Calculated properties

When the random-alloy phase of ScxMg1−xPd3 (x = 0.25) in Pm-3m is calculated with DFT-r2SCAN, the mixing energy is 1.6 meV/atom, the interaction parameter is 0.034 eV per shared site, the density is 9.44 g/cm³ and the volume above Vegard's law is 0.1 %. When Ca5In2P6 in Pbam is calculated with r²SCAN shifted to the HSE06 gap, the refractive index at long wavelengths is 2.97, the electronic permittivity is 8.80, the refractive index at 589 nm is 3.57, the birefringence at long wavelengths is 0.223, the birefringence at 589 nm is 0.660 and the onset of direct absorption at 1 per μm is 1.83 eV. We ran DFT-r2SCAN on Ti8AgZn3 in P4/mmm and found that its shear modulus is 57.1 GPa, its Young's modulus is 148 GPa, its Poisson ratio is 0.30, its density is 5.82 g/cm³, its hydrostatic bulk modulus is 122 GPa and its universal anisotropy index is 3.4. We ran DFT-r2SCAN on Mn6CoRu in Cmmm and found that its volume is 13.5 Å³ per atom. We ran r²SCAN+rVV10 on TaNbGe2As6 in C2/m and found that its states at Fermi level is 0.04 per eV per atom. When RaAt2 in Fm-3m is calculated with r²SCAN+rVV10, the nearest neighbours (Ra–At) is 3.74 Å. When Ti2Co3CuGa2 in P4_2/mcm is calculated with DFT-r2SCAN, the bulk modulus is 161 GPa. We ran rev-vdW-DF2 on monoclinic GeAs and found that its calculated band gap is 0.17 eV. In the lab, GeAs (C2/m) shows a band gap of 0.8 eV (monoclinic layered, single crystal, 77 K, scanning tunnelling spectroscopy). We ran DFT-r2SCAN on La3Pd2Si2N3 in I4/mmm and found that its electrons per atom (filled shells, Si 3p) is 2.3, its band centre from the Fermi level (filled shells, Si 3p) is -4.23 eV, its electrons per atom (filled shells, N 2p) is 4.0 and its band centre from the Fermi level (filled shells, N 2p) is -3.37 eV. When Ag5CrCl8 in Cmmm is calculated with r²SCAN+U, the electron effective mass is 37.00 electron masses. When SrLa2Pd3S4 in I-42d is calculated with DFT-HSE06, the calculated least direct gap is 2.23 eV. We ran HISS on PdAg in P2_1/m and found that its volume is 16.3 Å³ per atom. We ran r²SCAN with HSE06 band edges on a P_i center in CuAu-ordered GaAs0.5P0.5 and found that its unpaired electrons (charge +1) is 0.00, its unpaired electrons (charge 0) is 1 and its unpaired electrons (charge -1) is 0.00. We ran DFT-r2SCAN on Ba4RhIn in C2/c and found that its magnetisation is 0.005 T and its spin polarisation at Fermi level is 39 %. When SrMgBiI in R-3m is calculated with r²SCAN+rVV10, the formation energy is -1.19 eV per atom. We ran DFT-HSE06 on ZnCo(HPO3)2·5H2O in P-1 and found that its calculated least direct gap is 5.06 eV. When Ca2MgFeSi4O12 in C2 is calculated with r²SCAN+U (remark: without LO-TO splitting), the highest zone-center phonon is 1063 cm⁻¹. When MnNi5 in P4/mmm is calculated with DFT-PBEsol (remark: not the ground state; without LO-TO splitting), the highest zone-center phonon is 296 cm⁻¹. We ran DFT-r2SCAN on Sr2ScO4 in I4/mmm and found that its wavelength (dip in reflectance) is 500 nm and its reflectance (dip in reflectance) is 3 %. When Mg3Ti2 in R-3m is calculated with TM, the density of states within about 0.2 eV of the Fermi level is 0.704 states/eV per atom. We ran DFT-r2SCAN on Li2ZnSnS4 in I-4 and found that its calculated band gap is 2.69 eV. In the lab, Li2ZnSnS4 (Pc) shows a band gap of 2.87 eV (powder, diffuse reflectance). When C15H14N4O6 in P-1 is calculated with r²SCAN+rVV10 shifted to the HSE06 gap, the calculated onset above band gap is 0.05 eV, the onset of direct absorption at 10 per μm is 2.26 eV, the direct absorption at 589 nm is 0.00 per μm and the efficiency of an ideal solar cell 0.5 μm thick by direct absorption is 16.4 %. When HoCo3B2 in P6/mmm is calculated with DFT-r2SCAN, the density is 9.48 g/cm³, the energy above competing phases is 17 meV/atom and the states at Fermi level is 0.32 per eV per atom. When KZnP in P63/mmc is calculated with DFT-r2SCAN, the bulk over shear modulus is 1.37, the longitudinal sound speed is 5.15 km/s, the transverse sound speed is 3.13 km/s, the mean sound speed is 3.46 km/s, the Debye temperature is 356 K and the minimum lattice thermal conductivity is 0.76 W/(m K). When Mg3AgAu2 in P4/mmm is calculated with DFT-r2SCAN, the colour CIELAB (L*) is 94, the colour CIELAB (a*) is -1, the colour CIELAB (b*) is 0.00 and the colour CIELAB (C*) is 1. When TaFeNiRh in Pmmm is calculated with DFT-r2SCAN, the states at the Fermi level per eV per atom of its element (Ta 5d) is 0.24, the states at the Fermi level per eV per atom of its element (Fe 3d) is 0.61, the states at the Fermi level per eV per atom of its element (Ni 3d) is 0.23 and the states at the Fermi level per eV per atom of its element (Rh 4d) is 0.15. When interstitial C in Y4C7 in P21/c is calculated with DFT-r2SCAN, the binding energy of one added C atom is -0.40 eV, the volume that one added C atom takes up is 7.9 Å³ and the change of the cell's net moment with one C atom added is 0.00 μB. When La2Rh2GeSi in P4mm is calculated with DFT-r2SCAN, the wavelength (dip in reflectance) is 620 nm and the reflectance (dip in reflectance) is 44 %. When Pd7Cu4Ag in C2/m is calculated with DFT-r2SCAN, the mean Bader charge (Pd) is -0.16 e, the mean Bader charge (Cu) is 0.26 e and the mean Bader charge (Ag) is 0.08 e. When IrCo8 in I4/mmm is calculated with PBEsol+SOC, the magnetic moment is 1.43 μB per atom. We ran DFT-r2SCAN on URh6Pb in P4/mmm and found that its field gradient Vzz (Pb) is 6.50 ×10²¹ V/m² and its field gradient's asymmetry (Pb) is 0.00. We ran r²SCAN+U on CrTa2O5N in Pc and found that its energy above hull is 48 meV/atom, its density is 8.32 g/cm³ and its formation energy with spin-orbit coupling is -2.608 eV/atom.